r²SCAN+U+rVV10 gives C₆H₁₂K₂MnN₈O₁₆ in P-1 an average volume of potassium atoms by Bader partitioning of 19.3 Å^3, an average volume of manganese atoms by Bader partitioning of 10.0 Å^3, an average volume of carbon atoms by Bader partitioning of 7.3 Å^3, an average volume of oxygen atoms by Bader partitioning of 16.8 Å^3, an average volume of nitrogen atoms by Bader partitioning of 9.7 Å^3 and an average volume of hydrogen atoms by Bader partitioning of 1.8 Å^3. HSE06+SOC predicts that the InₓAl₁₋ₓAs (x = 0.5625)–AlAs₁₋ₓSbₓ (x = 0.3125) heterointerface on a (001) GaAs₀.₅Sb₀.₅ substrate has a ΔEc (second layer relative to the first layer) of 0.356 eV, a ΔEv (first layer relative to the second layer) of -0.122 eV, a calculated energy gap of the first layer of 1.295 eV and a calculated energy gap of the second layer of 1.529 eV. r²SCAN+rVV10 and r²SCAN gives PtOF₂ in Pca2₁ a Fröhlich α (electrons) of 0.776, an electron polaron binding energy Ep of 45 meV, an electron polaron effective mass of 2.4 m_e, a Fröhlich electron-phonon coupling parameter for holes of 1.78 and an averaged LO-phonon energy ELO of 57 meV. When BaCuScS3 (Cmcm) is measured, the optical gap is 2.06 eV (at an unstated temperature, by diffuse reflectance, on a powder). HSE06 gives BaCuScS₃ in Cmcm a calculated smallest direct band-gap energy Eg,dir of 1.99 eV.